formula; space group; system; method; remark; result; expt.
Ba4YBiO8; Cmmm; -; MVS; -; electron effective mass 0.57 electron masses; -
SrCa2Al2Ge2; Immm; -; r²SCAN; metallic, and in good metals electrons carry most of the heat; "electronic thermal conductivity by Wiedemann Franz at 300 K 16 W/(m K); bulk over shear modulus 1.29; longitudinal sound speed 5.47 km/s; transverse sound speed 3.38 km/s; mean sound speed 3.72 km/s; Debye temperature 375 K; minimum lattice thermal conductivity 0.78 W/(m K)"; -
Y4Fe4Ga; #12; -; r²SCAN; -; states at the Fermi level 0.68 per eV per atom; -
Sr4Ta3O10; I4/mmm; -; r²SCAN; -; formation energy -3.10 eV per atom; -
Bi2Al4O9; #55; -; r²SCAN; -; magnetic moment 0.00 μB per atom; -
Ba2In2Si3O10S; #29; -; r²SCAN; -; "bulk over shear modulus 2.02; longitudinal sound speed 5.58 km/s; transverse sound speed 3.05 km/s; mean sound speed 3.40 km/s; Debye temperature 410 K; minimum lattice thermal conductivity 1.1 W/(m K)"; -
AgZnSbO4; #82; -; r²SCAN; doubtful; hole mass (harmonic mean over directions) 3.294 m_e; -
beta-manganese pyrovanadate; -; -; r²SCAN+U; -; "largest atomic moment 4.14 μB; magnetisation 0.83 T; lead of parallel spins over the best other order 1 meV per magnetic atom"; Mn2V2O7 (alpha, triclinic, P-1): ordered moment = 5.19 μB (single crystal, for Mn, 4 K, single-crystal neutron diffraction refinement)
Ba6Er2Ga4O15; #13; -; r²SCAN shifted to the HSE06 gap; -; "refractive index at 589 nm (at 40° from a) 1.89; refractive index at 589 nm (along b) 1.89; refractive index at 589 nm (at 38° from c) 1.92"; -
Hf2FeIr9; #123; -; r²SCAN; -; volume 14.8 Å³ per atom; -
ScTi4N5; Immm; (010) surface, ending in ScTi4N5 over ScTi4N5; r²SCAN; -; surface energy 1.45 J/m²; -
ZrV2O4; #91; -; r²SCAN+U; -; bulk modulus 135 GPa; -
LaCmV2O8; I-4m2; -; r²SCAN; -; "energy above hull 5 meV/atom; cohesive energy 6.54 eV/atom; density 5.79 g/cm³; net moment 7 μB per formula unit; formation energy with spin-orbit coupling -3.217 eV/atom"; -
sodium zirconate; #65; -; MACE-MPA-0 (machine-learned potential); -; volume 13.5 Å³ per atom; -
(10-11) yttrium scandate surface; #148; 13.6 Å thin film; r²SCAN; -; surface ionization energy 4.85 eV; -
yttrium pentaphosphide; #11; CB electrons; HSE06 + spin-orbit coupling; -; "Seebeck coefficient at 600 K (doping 1e+18 per cm³) -504 μV/K; Seebeck coefficient at 600 K (doping 1e+19 per cm³) -309 μV/K; Seebeck coefficient at 600 K (doping 1e+20 per cm³) -130 μV/K"; -